First-principles data

GaYTl$_2$Cl$_6$ (space group R-3) by r²SCAN+SOC → hole-band spin splitting 0.00 meV, valence-band linear Rashba/Dresselhaus spin-splitting coefficient 0.00 eV Å, CB spin splitting 0.00 meV, spin-splitting strength α in the conduction band 0.00 eV Å
Sc$_8$As$_3$P$_3$S (space group R-3m) by r²SCAN → single-crystal elastic constant C11 172 GPa, single-crystal elastic constant C12 45.3 GPa, single-crystal elastic constant C13 58.2 GPa, single-crystal elastic constant C33 158 GPa, single-crystal elastic constant C44 75.7 GPa, single-crystal elastic constant C14 -18.7 GPa
rock salt ZnO (space group Fm-3m), +0.5% uniaxial strain along [001] by PET-OMat-S (machine-learned potential) → frequency of the lowest Γ-point optical mode (negative values denote imaginary frequencies) 193.3 1/cm
BaEr2CoO5 (space group Immm, orthorhombic) by rigid-ion Morse (force field) → cell volume per atom 14 A^3/atom; vs expt.: volume 13.67 Å³/atom (diffraction)
tetragonal CuAlSe$_2$(110)/cubic SiGe(110) heterointerface by HSE06 (remark: not checked against measurements) → E$_v$(film) - E$_v$(substrate) -1.13 eV
alpha-quartz SiO$_2$, arsenic-vacancy pair (As$_\text{Si}$–V$_\text{Si}$) by HSE06 (remark: As_Si–v_Si(-5) can rearrange into a lower defect; the host may rearrange around As_Si–v_Si(-5); As_Si–v_Si(-5) may not be converged; v_Si(-4) may not be converged) → complex binding energy for n-type limit, E$_F$ = E$_c$ (positive if bound) -0.90 eV
Mo$_2$O$_{11}$P$_2$ (space group Pnma), tantalum substitutional on molybdenum, site 4c at 0.25 0.25 0.48, in the growth that favours it most by r²SCAN with HSE06 band edges (remark: further charges may be stable) → defect formation energy at mid-gap 2.70 eV
LaSbTe$_3$ (space group Pnma) by r²SCAN+rVV10 → formation energy per atom -1.0 eV per atom
Mg2NiPt9 (space group P4/mmm) by r²SCAN → DOS at the Fermi level (SOC included) 0.92 per eV per atom, cohesion energy calculated with SO coupling 4.95 eV per atom
Mg2Al3B10 (space group P6/mmm) by r²SCAN → bare intraband plasma frequency ħω_p 6.16 eV, smallest principal Drude plasma energy ħω_p 4.59 eV, plasmonic quality factor −ε$_1$/ε$_2$ at 633 nm 0.23, opaque-surface solar absorptance α$_{sol}$ 38 %, visible transmittance T$_{vis}$ at a film thickness of 10 nm 48 %, hyperbolic window width 0.10 eV
TiYAs (space group I4/mmm) by r²SCAN → cell volume per atom 20 A^3/atom
wurtzite GaP by r²SCAN+SOC → S$_{undoped}$(900 K) -426 μV/K
ordered In$_{0.6}$Ga$_{0.4}$As$_{0.4}$Sb$_{0.6}$ (space group R3m) by GGA-PBEsol → formation energy per atom -0.1 eV per atom
Os$_3$Mo (space group P6$_3$/mmc) by r²SCAN → Mo-site V$_{zz}$ -4.94 ×10²¹ V/m², Mo-site field-gradient asymmetry parameter 0.00, magnitude of the Mo quadrupole coupling constant 2.63 MHz, highest Mo NQR frequency 0.788 MHz
amorphous SiO$_2$ with a Mo$_3$Au metal gate by r²SCAN with HSE06 band edges (remark: a learned potential made the glass; doubtful) → barrier height Φ$_{Bp}$ 4.999 eV
CdGdFrSe$_3$ (space group Cmcm) by r²SCAN+rVV10 shifted to the HSE06 gap → E$_{onset}$ (direct absorption, α = 1/μm) 3.05 eV, calculated onset energy in excess of the band gap E$_g$ 0.08 eV, E$_{onset}$ (direct absorption, α = 10/μm) 3.34 eV, coefficient of direct absorption for 589 nm light 0.00 per μm, η$_{max}$ of an ideal 0.5 μm thick solar cell (direct transitions only) 4.1 %
Mn$_3$Ta$_2$Ti (space group P4/mmm) by r²SCAN → magnetic moment per atom 0.1 μB/atom
CaSr$_2$Se$_3$ (space group P-3m1), at 300 K by r²SCAN+rVV10 → median MFP of heat-carrying phonons 31 nm, median phonon group velocity (heat-carrying modes) 2.1 km/s, median lifetime of heat-carrying phonons 14 ps
NiNaPS$_4$ (space group I4/mcm) by r²SCAN+SOC → SOC-corrected r2SCAN band gap 1.01 eV
CuCa$_2$Ge$_2$ (space group C2/m), (20-1) surface, outermost layer Ca, subsurface CaGe by r²SCAN → surface energy 0.7 J/m^2
Al$_3$Ir$_2$NiTiSc$_2$ (space group Amm2) by r²SCAN → 450 nm reflectance 53 %, 550 nm reflectance 51 %, 633 nm reflectance 54 %, 650 nm reflectance 55 %
AcBaLiO$_3$ (space group Cmcm) by r²SCAN → ΔE$_{hull}$ 66 meV/atom, cohesive energy E$_c$ 5.46 eV per atom, calculated density 6.63 g/cm3, ΔE$_f$ with SOC -2.849 eV per atom
Al$_3$Sc (space group I4/mmm) by r²SCAN → 450 nm reflectance 56 %, 550 nm reflectance 62 %, 633 nm reflectance 60 %, 650 nm reflectance 59 %
PbBaI (space group R-3m) by vdW-DF3-opt1 → calculated electronic band gap 0.0 eV